Calculated properties

Compound, Space group, System, measured, Functional, Remark, Volume [Å³/atom]
I2 K1 Tl1, R-3m, at 2 GPa, -, PET-OMat-S (machine-learned potential), -, 41
Na4Bi3InTe8, R-3m, -, -, r2SCAN+rVV10, -, 32
V2Te2O9, Fdd2, -, volume 13.21 Å³/atom (diffraction), r2SCAN, -, 13
ScInS2, R-3m, -, -, r2SCAN, -, 23
ZrSe0.333S2.667, P21/m, random mixed crystal, -, r2SCAN+rVV10, -, 21
Bi1 I6 In1 Na2, R3, -, -, r2SCAN, -, 42
C4 Ta2 Ti3, C2/m, -, -, PBEsol, -, 11
Hf2 Pt9 Ti1, P-3m1, -1.5% biaxial strain in the (0001) plane, -, HSE06, -, 15
LaOF, F-43m, -, LaOF (R-3m): volume 15.96 Å³/atom (diffraction), PET-OMat-S (machine-learned potential), -, 16
Pb3 S4 Se2 Sn3, P3m1, -3% uniaxial strain along [11-20], -, HSE06, "doubtful: the cells may differ in a second way, such as a distortion that only some of them made, so their differences needn't come from the stated change", 27
As2 Ga4 Ge1 Te1, I-42m, -, -, r2SCAN+rVV10, -, 24
F6 Ga1 Y1, Fm-3m, -, -, LDA, -, 16
Ag1 Au1 F6 K2, I4/mmm, -, -, r2SCAN, -, 18
ordered W1.5Mo0.5Si, Fmm2, -2% uniaxial strain along [100], -, CHGNet 0.3.0 (machine-learned potential), -, 15
β-TiCl3, -, -, volume 24.77 Å³/atom (diffraction), r2SCAN+U+rVV10, -, 24
Au4 Cu1 Sn1, Pmmm, -, -, r2SCAN, -, 18